w-boron arsenide, at p = 12 GPa by DFT-PBEsol (remark: without LO-TO splitting) -> top zone-centre optical mode 765 cm⁻¹; vs measured: BAs (zinc blende, F-43m) at ambient pressure: highest zone-centre phonon = 697.7 cm⁻¹ (single crystal, Raman spectroscopy)
Pb3MgO (Pm-3m) by r²SCAN+rVV10 -> E_f -0.31 eV per atom
NaCaAsO4 (Pnma) by r²SCAN shifted to the HSE06 gap -> photon energy at which the direct absorption coefficient reaches 1 μm⁻¹ 6.16 eV, calculated E_onset − Eg 0.45 eV, photon energy at which the direct absorption coefficient reaches 10 μm⁻¹ 6.76 eV, absorption coefficient at 589 nm from direct transitions 0.00 per μm, ideal PCE at 0.5 μm absorber thickness (direct transitions only) 0.0 %
Sc2C (P-3m1) by r²SCAN+rVV10 -> density ρ 3.15 g/cm^3, formation energy ΔEcp relative to the most competing phases 27 meV atom⁻¹, E_coh per atom 5.94 eV per atom, total DOS at the Fermi energy 0.44 per eV per atom
Hg2ZnO3 (Cmc21) by DFT-PBEsol -> E_f -0.65 eV per atom
Ag3MgF6 (P2_1/c), (001) slab, terminated by 2 F, with AgMg beneath, from the bulk band edges by DFT-HSE06 -> surface IP 7.27 eV
La3Rh4Ga4 (C2/m) by DFT-r2SCAN -> La 5d PDOS per atom integrated over occupied states 1.9, occupied La 5d band center relative to the Fermi level -2.45 eV, La 4f PDOS per atom integrated over occupied states 0.2, occupied La 4f band center relative to the Fermi level -1.65 eV, Rh 4d PDOS per atom integrated over occupied states 8.4, occupied Rh 4d band center relative to the Fermi level -2.32 eV
MgTl2SiSe4 (I-42m), using the MgTl2SiTe4 cell parameters by DFT-PBEsol (remark: doubtful) -> mean clamped-ion dielectric constant 7.843, static refractive index n(0) averaged over directions 2.800
MgIn6Ga (P4/mmm) by DFT-r2SCAN -> mean Bader charge on magnesium atoms 1.43 e, mean Bader charge on indium atoms -0.22 e, mean Bader charge on gallium atoms -0.10 e
Sr6UO8 (Fm-3m) by r²SCAN+U (remark: without LO-TO splitting) -> top zone-centre optical mode 551 cm⁻¹
CsH2I (Pmmn) by HSE06+SOC -> calculated largest eigenvalue gap in the neighborhood of the Fermi level 5.195 eV, calculated gap between the highest occupied and lowest unoccupied levels 5.195 eV
K8Sb2Te (Immm) by DFT-HSE06 -> calculated smallest direct band-gap energy Eg,dir 1.22 eV, calculated energy gap including spin-orbit interaction 1.08 eV, calculated SOC-corrected minimum direct gap 1.13 eV
Nb2PS10 (P21212), As on S's site, site 4c at 0.17 0.11 0.6, in the growth that favours it most by r²SCAN+rVV10 with HSE06 band edges -> formation energy for EF in the middle of the band gap 1.37 eV
Tl3W/a-HfSiO4 interface by r²SCAN with HSE06 band edges (remark: a learned potential made the glass; doubtful) -> Schottky barrier height for holes 4.778 eV
I4/mcm CuAl2(110) contact on I4/mmm Rb2HgO2(001) by r²SCAN+rVV10 with HSE06 band edges (remark: this method failed a lab check: a barrier's change between two metals on one substrate) -> Schottky barrier height for electrons 0.22 eV, Schottky barrier height for holes 3.17 eV
zircon-type terbium(III) arsenate, valence-band holes by r²SCAN + spin-orbit coupling -> thermopower at 900 K for a doping level of 1e+18 cm⁻³ 876 μV K⁻¹, thermopower at 900 K for a doping level of 1e+19 cm⁻³ 678 μV K⁻¹, thermopower at 900 K for a doping level of 1e+20 cm⁻³ 480 μV K⁻¹, thermopower at 900 K for a doping level of 1e+21 cm⁻³ 282 μV K⁻¹